Simulation summary

| Compound | Symmetry | Case | Method | α_V/3 (300 K) [ppm/K] | Average Grüneisen parameter at 300 K | Heat capacity at constant pressure (300 K) [J/(mol K)] | Entropy S at T = 298.15 K [J/(mol K)] | experimental value |
|---|---|---|---|---|---|---|---|---|
| AlB3N4 | Cm | - | PBEsol | 2.569 | 0.914 | 87.92 | 46.192 | - |
| ZrTa2B6 | R-3m | - | PET-OMAD-S (machine-learned potential) | 6.363 | 1.657 | 150.12 | 131.58 | - |
| rock-salt ZrC | - | P = 3 GPa | PBEsol | 5.024 | 1.523 | 37.56 | 32.34 | ZrC (Fm-3m) at ambient pressure: linear thermal expansion coefficient = 6.93 10⁻⁶/K (293 to 1273 K, push-rod dilatometry), heat capacity = 37.9 J/(mol K) (298 K); ZrC (cubic, Fm-3m) at ambient pressure: standard entropy = 33.3 J/(mol K) (298 K) |
| defect chalcopyrite CdIn2Te4 | - | - | PET-OMAD-S (machine-learned potential) | 12.23 | 0.797 | 171.78 | 330.54 | - |
| TaNb3Ru4Sb4 | P-43m | - | PET-OMAD-S (machine-learned potential) | 6.246 | 1.565 | 284.4 | 387.4 | - |
| beta-SiC | - | P = 2 GPa | PBEsol | 2.181 | 0.689 | 26.98 | 16.930 | SiC (cubic, F-43m) at ambient pressure: standard entropy = 16.6 J/(mol K) (298 K); SiC (phase not stated) at ambient pressure: Grüneisen parameter = 0.76 (300 K); SiC (β (3C), F-43m) at ambient pressure: heat capacity = 26.8 J/(mol K) (single crystal); SiC (β, F-43m) at ambient pressure: linear thermal expansion coefficient = 4.3 10⁻⁶/K (ceramic) |
| rock-salt RbBr | Fm-3m | - | PBEsol | 39.70 | 1.624 | 52.26 | 108.22 | linear thermal expansion coefficient = 36.98 10⁻⁶/K (rock-salt, single crystal, 270 K, interferometry), Grüneisen parameter = 1.47 (300 K), heat capacity = 51.4 J/(mol K) (283 K), standard entropy = 108.3 J/(mol K) (298.2 K, heat capacity integration) |
| L12 ScAl3 | Pm-3m | - | PBEsol | 12.46 | 1.562 | 91.16 | 93.52 | linear thermal expansion coefficient = 16 10⁻⁶/K (polycrystal, 298 to 1173 K, push-rod dilatometry) |